We ran r²SCAN on BaScZn2 in P4/mmm and found that its unscreened free-electron (Drude) plasma energy is 4.22 eV, its minimum unscreened ħω_p over polarizations is 3.33 eV, its lowest plasmon energy is 10.35 eV, its plasmonic FOM (−Re ε/Im ε) at 633 nm is 0.15, its percentage of solar radiation absorbed by an opaque slab is 43 % and its luminous transmittance T_lum for a 10 nm thin film is 27 %.
We ran Meep, on r2SCAN with the gap of HSE06 on Zn4Ta2O9 in P-3c1 and found that its zone efficiency of a planar lens at 633 nm is 30 %.
When HgCN2 in P2_1/c is calculated with r2SCAN+rVV10, the strong-absorption edge at α = 10 × 10⁴ cm⁻¹ is 3.210 eV, the R(589 nm) is 16.76 %, the n(589 nm) is 2.386, the extinction coefficient k at 589 nm is 0.000, the n(193 nm) is 2.117 and the extinction coefficient k at 193 nm is 1.189.
When Mg2ZnSb2 in P3m1 is calculated with r²SCAN, the vibrational Helmholtz free energy at 50 K is 24 meV per atom, the vibrational Helmholtz free energy at 100 K is 18 meV per atom, the vibrational Helmholtz free energy at 200 K is -7 meV per atom, the vibrational Helmholtz free energy at 298 K is -43 meV per atom, the vibrational Helmholtz free energy at 600 K is -199 meV per atom and the vibrational Helmholtz free energy at 1000 K is -464 meV per atom.
When SmAsO4 in I4_1/a (at a temperature of 300 K) is calculated with r²SCAN, the phononic part of the thermal conductivity for heat flow along the crystallographic a axis is 9.9 W/(m K), the b-axis lattice thermal conductivity is 9.9 W/(m K) and the lattice thermal conductivity along [001] is 7.1 W/(m K).
When fayalite (Fe2SiO4) (at a temperature of 600 K) is calculated with r2SCAN+U, the phononic part of the thermal conductivity for heat flow along the crystallographic a axis is 1.4 W/(m K), the b-axis lattice thermal conductivity is 3.0 W/(m K) and the lattice thermal conductivity along [001] is 2.7 W/(m K).
When Na3Eu2(BO3)3 in Amm2 is calculated with HSE06, the theoretical smallest direct gap is 3.14 eV.
We ran r²SCAN on Sr4MgNb3O12 in Im-3m and found that its theoretical energy band gap is 0.00 eV.
When YF3 in P6_3cm is calculated with r²SCAN, the me* (DOS) is 17 m0, the Nc at 300 K is 1.7e+21 per cm³, the ΔE to next CB is 0.00 eV, the hole effective mass is 7.3 m0, the mh* (DOS) is 6.6 m0 and the valence-band effective DOS at 300 K is 4.2e+20 per cm³.
We ran LDA on MgBiF6 in C2/m and found that its atomic volume is 12.4 Å³/atom.
When a statistically disordered mixed crystal of Bi2S1.125Se1.875 in P1 is calculated with r2SCAN+rVV10 (remark: The cell didn't keep the structure that is given, since its atoms moved up to 1.1 Å from their sites, so its values are those of a distorted form; The semilocal gap was 0.17 eV narrower at other k-points than at the end members' valleys, so the gap is too wide by about that), the formation enthalpy is -0.43 eV atom⁻¹.
When Ac2CoRhO6 in P2_1/c is calculated with r2SCAN+U, the size of the spin moment per cobalt atom with spin-orbit interaction included is 2.60 Bohr magnetons, the size of the spin moment per rhodium atom with spin-orbit interaction included is 0.56 Bohr magnetons and the net μ_spin (SOC) is 3.98 μB per formula unit.
We ran HSE06 with r2SCAN's spin-orbit shift on WSTe on WS2 and found that its theoretical band gap Eg of WS2 is 2.044 eV and its theoretical band gap Eg of WSTe is 1.649 eV.
We ran r²SCAN on a neutral missing phosphorus atom in ordered Mg0.5Cd0.5SiP2 in I-4 (P-rich conditions) and found that its E_f (unrelaxed) is 3.45 eV and its change in net magnetisation is 1 Bohr magnetons.
We ran r²SCAN on Sc2RhAg in P4/mmm and found that its reflectance trough wavelength is 530 nm and its reflectance at the dip minimum is 33 %.
We ran r²SCAN on BaSrV4N8 in P-31m and found that its atomic volume is 14.8 Å³/atom.
When Zr4CuO2 in Cmcm is calculated with r²SCAN, the Im ε_inter at ħω = 3 eV is 13 and the Im ε_inter at ħω = 5 eV is 8.1.
We ran r2SCAN with spin–orbit coupling on electrons in the conduction band of 2H delafossite AgAlO2 and found that its 300 K Seebeck coefficient when doped to 1e+18 carriers per cubic centimeter is -439 μV K⁻¹, its 300 K Seebeck coefficient when doped to 1e+19 carriers per cubic centimeter is -246 μV K⁻¹ and its 300 K Seebeck coefficient when doped to 1e+20 carriers per cubic centimeter is -90 μV K⁻¹.
We ran r²SCAN on a neutral missing indium atom (6-fold site) in a sheet of In3Se4 (simulation box of 28 atoms) and found that its D(E) averaged from about 0.4 eV below to about 0.4 eV above EF is 0.073 states/eV per atom.
When NiAs-type VP in P6_3/mmc is calculated with r²SCAN, the density is 4.85 g/cm3, the energy relative to competing phases is -69 meV per atom, the cohesive energy per atom is 4.94 eV atom⁻¹ and the electronic density of states at the Fermi level N(EF) is 0.38 per eV per atom. As measured, it has a density of 5 g/cm³ (hexagonal, theoretical density).
We ran r2SCAN+U on LiCrSi2O6 pyroxene in C2/c and found that its atomic volume is 10.2 Å³/atom. Experimentally, LiCrSi2O6 (C2/c) has a volume of 10.15 Å³/atom (335 K, diffraction).
We ran r2SCAN with HSE06 band edges on a missing magnesium atom in CuMg2GaS4 in I-42m (at the chemical potential limit most favorable to the defect) (remark: further charges may be stable) and found that its defect formation energy ΔHD,q (q = +2, EF = EV) is 2.18 eV, its defect formation energy ΔHD,q (q = -1, EF = EV) is 2.42 eV and its defect formation energy ΔHD,q (q = -2, EF = EV) is 3.96 eV.
We ran r²SCAN on HfFeCu2 in R3m and found that its magnetic moment is 0.30 μB/atom.
We ran r²SCAN on Ti4NbBi4 in I4/m and found that its Vzz at the Ti nucleus is -1.24 ×10²¹ V/m², its Ti quadrupolar asymmetry parameter ηQ is 0.80, its Ti quadrupolar coupling magnitude is 7.42 MHz, its position of the highest-frequency peak in the titanium NQR spectrum is 1.48 MHz, its Vzz at the Nb nucleus is -4.77 ×10²¹ V/m² and its Nb quadrupolar asymmetry parameter ηQ is 0.00.